Computed values

| Crystal | Space group | Case | Functional | Remark | Result | lab value |
|---|---|---|---|---|---|---|
| A-type yttrium(III) oxide | - | +1.6% biaxial strain in the (0001) plane | r2SCAN | - | lattice constant a 3.714 Å; lattice constant c 5.743 Å; density 5.465 g/cm³; mean distance to the nearest neighbour 2.293 Å; shortest distance from Y to its first shell of neighbours 2.222 Å; longest distance from Y to its first shell of neighbours 2.579 Å | unstrained Y2O3 (Ia-3): density = 5.01 g/cm³ (theoretical density) |
| Tl2Te3 (dithallium tritelluride) | C2/c | - | r2SCAN+SOC | The undoped crystal's own electrons and holes change the coefficient by 10 μV/K or more up to 10¹⁸ per cm³ at 600 K and up to 10¹⁹ at 900 K, and the second set's often at heavier doping and lower temperature too. Those values, of which some even have their sign reversed, hang on the gap, and on giving electrons and holes the same relaxation time. r2SCAN usually makes a gap too narrow. HSE06 gives these bands a gap of 0.68 eV | undoped Seebeck coefficient (best conducting, 300 K) -684 μV/K; undoped Seebeck coefficient (best conducting, 600 K) -393 μV/K; undoped Seebeck coefficient (best conducting, 900 K) -300 μV/K; undoped Seebeck coefficient (second, 300 K) -451 μV/K; undoped Seebeck coefficient (second, 600 K) -272 μV/K; undoped Seebeck coefficient (second, 900 K) -40 μV/K | - |
| CsGdMnS3 | Cmcm | - | r2SCAN+rVV10 | - | mean electron mass 2.80 electron masses | - |
| fluorite-type AuGa2 | - | - | PBE0 | - | volume 19.1 Å³ per atom | volume = 18.57 Å³/atom (diffraction) |